First-principles data

lithium manganese phosphate in Pc, no. 7 by r²SCAN+U => V/N 12.6 Å3/atom; vs experimental value: LiMnPO4 (Pnma): volume = 10.81 Å³/atom (diffraction)
Zn7In11Ge7P25 in P1, no. 1 by r2SCAN => V/N 22.3 Å3/atom
Ca3NSb in Pm-3m, no. 221 by PBEsol => V/N 22.2 Å3/atom; vs experimental value: volume = 22.87 Å³/atom (diffraction)
NaCuMnTe2 in P-6m2, no. 187 by r2SCAN => V/N 25.9 Å3/atom